DFT results

Formula	Symmetry	Case	Method	Remark	Result	measured
ZnSe/ZnxMg1−xS (x = 0.0625) heterojunction on a (001) Cd0.375Mg0.625S substrate	-	-	HSE06 + SOC	-	conduction band offset E_c(Zn0.0625Mg0.9375S) − E_c(ZnSe) 0.533 eV; valence band offset E_v(ZnSe) − E_v(Zn0.0625Mg0.9375S) 1.543 eV; theoretical E_g(ZnSe) 2.225 eV; theoretical E_g(Zn0.0625Mg0.9375S) 4.301 eV	-
Ti2Mn3Al(10-13) surface	No. 194	-	DFT (r2SCAN)	-	surface formation energy 2.0 J/m2	-
BiTeSe	No. 12	hole carriers	r2SCAN + SOC	The undoped crystal's own electrons and holes change the coefficient by 10 μV/K or more up to 10¹⁹ per cm³ at 600 K and up to 10²⁰ at 900 K, and the second set's often at heavier doping and lower temperature too. Those values hang on the gap, and on giving electrons and holes the same relaxation time. r2SCAN usually makes a gap too narrow. HSE06 gives these bands a gap of 0.33 eV	Seebeck coefficient at 900 K and a carrier concentration of 1e+18 cm⁻³ 1 μV/K; Seebeck coefficient at 900 K and a carrier concentration of 1e+19 cm⁻³ 45 μV/K; Seebeck coefficient at 900 K and a carrier concentration of 1e+20 cm⁻³ 218 μV/K; Seebeck coefficient at 900 K and a carrier concentration of 1e+21 cm⁻³ 116 μV/K	-
CsZrPS5	No. 2	-	r2SCAN+rVV10	-	effective electron mass along a direction 2° from [010] 0.72 m_e; electron effective mass along a direction 14° from [001] 15 m_e; effective mass of conduction electrons along a direction inclined 6° to the reciprocal lattice vector a* 39 m_e	-
AgAlSeSO8	No. 12	C2/m-ordered, unlike-pair fraction 100%	DFT (r2SCAN)	-	average electron effective mass 0.59 m_e	-
BaIrSbO6	No. 149	-	DFT (r2SCAN)	-	energy above the ground-state hull 39 meV/atom; E_coh 4.91 eV atom⁻¹; volumetric mass density 6.47 g/cc; heat of formation with spin-orbit effects included -1.715 eV atom⁻¹	-
LaAuO3	No. 57	-	DFT (r2SCAN)	-	Fröhlich coupling constant α for electrons 5.05; electron polaron binding energy E_p 245 meV; mean polar LO phonon energy 45 meV	-
β-tin	-	-	PET-OMat-S (machine-learned potential)	without LO-TO splitting	highest Γ-point phonon frequency 114 cm-1	highest zone-centre phonon 125.1 cm⁻¹ (beta-Sn, body-centred tetragonal, 300 K, Raman scattering)
MoPd5(010) surface	No. 65	11.6 Å thin film	DFT (PBEsol)	-	N(E) within ~0.2 eV of E_F 0.958 states/eV per atom	-
Sr2MnGaO5	Fmmm	-	hybrid DFT (HSE06)	-	theoretical E_gap 3.0 eV	-
Mn7F18	No. 2	-	r2SCAN+U	-	total magnetic moment per atom 1.2 μB/atom	-
CsTlI2	P4/mmm	-	r2SCAN+rVV10 shifted to the HSE06 gap	-	direct-transition absorption onset at α = 1 × 10⁴ cm⁻¹ 3.87 eV; theoretical absorption onset relative to the band gap 0.47 eV; direct-transition absorption onset at α = 10 × 10⁴ cm⁻¹ 4.31 eV; direct contribution to the absorption coefficient at 589 nm 0.00 per μm; ideal solar cell efficiency for a 0.5 μm thick absorber with direct absorption only 0.1 %	-